Calculated properties

We ran r2SCAN on HfRhCoAl (space group P4mm) and found that its density of states within about 0.2 eV of the Fermi energy is 0.525 states/eV per atom and its average electron speed at the Fermi level is 3.749 10⁵ m/s.
When RuNbN2 (space group P-6m2) (constrained to the TaNbN2 lattice) is calculated with r2SCAN, the ab-plane ρ × λ is 9.601 10⁻¹⁶ Ω m² and the ρλ along the c-axis is 6.236 10⁻¹⁶ Ω m².
When Tl2Ba3Fe3O12 (space group P1) is calculated with r²SCAN+U, the theoretical density is 7.12 g/cc and the energy above the convex hull of competing phases is 76 meV per atom.
When NaSbBr2F4 (space group P4_2/m) is calculated with r2SCAN, the theoretical density is 3.66 g/cc, the energy above the convex hull of competing phases is 24 meV per atom and the cohesion energy is 3.29 eV atom⁻¹.
We ran PBE on Sc3Nb2Ni15 (space group R-3m) and found that its theoretical density is 7.94 g/cc, its energy above the convex hull of competing phases is -10 meV per atom, its cohesion energy is 5.28 eV atom⁻¹ and its density of states at the Fermi level is 0.09 per eV per atom.
When Tl2PtS2 (space group Cmce) is calculated with r²SCAN+rVV10, the ΔE_f is -0.47 eV atom⁻¹.
When Fe2SbF3 (space group C2) is calculated with a test of r²SCAN+U's magnetic order (no splitting calculated), the mean AM spin splitting at the HSE06 level is 0.000 eV.
We ran r²SCAN+rVV10, averaged at 300 K on TlLaSe2 (space group P63/mmc) and found that its direction-averaged hole mass is 0.40 mₑ.
We ran HSE06@PBE on a 2D sheet of WSSe (space group P-3m1) (N = 2 layers) and found that its E_vac − E_VBM is 4.69 eV.
When the (110) aluminum nitride surface (space group Fm-3m) (film 17.2 angstroms in thickness) is calculated with PBE0@PBE, the E_vac − E_VBM is 5.87 eV. In experiments on AlN (P63mc), the surface ionisation energy is 9.5 eV (air-exposed epitaxial film, unchanged after sputter and anneal, synchrotron ARUPS).
We ran HSE06 on NaLuSiO4 (space group Pnma) and found that its volume per atom is 12.8 Å³/atom.
When trirutile-type magnesium tantalate is calculated with r2SCAN, the theoretical density is 7.81 g/cc and the cohesion energy is 6.99 eV atom⁻¹.
We ran r²SCAN on the VV⁰ defect in cubic SiC with C on three side sites at a strain of (+0.8%, +0.8%, 0%) and found that its zero-phonon line (ZPL) is 1.108 eV, its HR parameter S is 4.76 and its Δμ_z is -14.4 D.
When face-centered cubic rubidium is calculated with PET-OMat-S (machine-learned potential), the volume per atom is 91.4 Å³/atom. Experiment gives Rb (Im-3m) a volume of 87.10 Å³/atom (5 K, diffraction).
When SrAl2ZrO6 (space group R32) (under an applied pressure of 4 GPa) is calculated with HSE06@PBE, the calculated E_gap is 5.59 eV.
When Hf2Pt2In (space group P4_2/mnm) is calculated with r2SCAN, the ΔE_f is -1.03 eV atom⁻¹.
When Ga2AlP3 (space group I-4m2) is calculated with PBEsol, the unit-cell edge length a is 3.856 Å, the lattice parameter c is 16.32 Å, the theoretical density is 3.550 g/cc and the average nearest-neighbor distance ⟨d_NN⟩ is 2.358 Å.
We ran PBEsol on Ti2RuCu (space group P4mm) and found that its lowest Γ-point phonon frequency excluding acoustic modes (imaginary reported as negative) is 152.0 cm⁻¹.
We ran PBEsol on L12 LaPd3 (remark: without LO-TO splitting) and found that its ω_max(Γ) is 160 cm⁻¹.
We ran PBEsol on rutile germanium oxide (space group P4_2/mnm) (+4.5% (100) biaxial strain) and found that its volume per atom is 9.8 Å³/atom. In experiments on unstrained GeO2 (P42/mnm), the volume is 9.22 Å³/atom (diffraction).
When Na2BaUOS4 (space group Immm) is calculated with r2SCAN, the calculated direct gap E_g^dir is 0.88 eV.
We ran r2SCAN on ThAsSe (space group P2_1/c) and found that its volume per atom is 24.6 Å³/atom.
We ran LDA on TlSe-type thallium indium ditelluride (constrained to the TlInSe2 lattice) and found that its density of states within about 0.2 eV of the Fermi energy is 0.081 states/eV per atom.
We ran r2SCAN on Th2N2S (space group P-3m1) and found that its net spin moment is 0.00 μB per atom.
When Mg2TiPd3 (space group P-3m1) (wavelength: 633, thickness: 10) is calculated with PBEsol, the plasma energy (minimum over polarisation directions) is 4.63 eV, the second-largest principal plasma energy ħω_p as a fraction of the largest is 1, the reflectivity R(λ = 633 nm) is 63 %, the localized surface plasmon resonance quality factor −ε_1/ε_2 at 633 nm is 0.50, the lightness in CIE L*a*b* colour space is 80 and the a* value is 3.
When the (110) V2CrFe surface (space group P4/mmm) (film 4.0 angstroms in thickness) is calculated with PBEsol (remark: doubtful), the density of states within about 0.2 eV of the Fermi energy is 1.487 states/eV per atom.
When L12 PtCu3 is calculated with LDA (remark: doubtful: the cell isn't fully relaxed), the density of states within about 0.2 eV of the Fermi energy is 0.458 states/eV per atom and the average electron speed at the Fermi level is 5.052 10⁵ m/s.
We ran r2SCAN on ZrCrAl (space group Cmcm) and found that its volume per atom is 17.5 Å³/atom.
We ran r²SCAN+rVV10 on LiIrS2 (space group R-3m) and found that its ΔE_f is -0.82 eV atom⁻¹.
We ran LDA on graphite (carbon) (space group P6_3/mmc) (applied [1-100]–[11-20] shear of +3%) and found that its calculated E_gap is 0.00 eV. When unstrained C (graphite, P63/mmc) is measured, the band gap is 0.0 eV (0 K).
When europium(II) phosphate (space group P-3m1) is calculated with r2SCAN, the net spin moment is 1.62 μB per atom.
We ran PET-OMat-S (machine-learned potential) on GaAl2N3 (space group I4/mmm) (uniaxial strain ε = +2% along [100]) and found that its volume per atom is 9.0 Å³/atom.